Calculated properties

CrRu₂Zn (space group #123) by r²SCAN -> plasma frequency 4.80 eV, rms Fermi velocity 3.80 ×10⁵ m/s, resistivity times mean free path 9.43 ×10⁻¹⁶ Ω m², lowest plasma frequency 3.01 eV, highest plasma frequency 5.48 eV, resistivity times mean free path along best axis 7.36 ×10⁻¹⁶ Ω m²
Eu₂Cu₅Al₅ (space group #47) by r²SCAN -> plasma frequency 3.56 eV, rms Fermi velocity 3.85 ×10⁵ m/s, resistivity times mean free path 16.6 ×10⁻¹⁶ Ω m², lowest plasma frequency 3.42 eV, highest plasma frequency 3.75 eV, resistivity times mean free path along best axis 14.7 ×10⁻¹⁶ Ω m²
Ag2GeS3 (space group Cmc21) by r2SCANh -> volume 22.4 Å³ per atom [expt.: volume 22.06 Å³/atom (diffraction)]
DyBi2O4I (space group P4/mmm), I vacancy, in the growth that favours it most by r2SCAN with HSE06 band edges -> formation energy with Fermi level at valence band top (charge +1) -1.82 eV, formation energy with Fermi level at valence band top (charge 0) 0.35 eV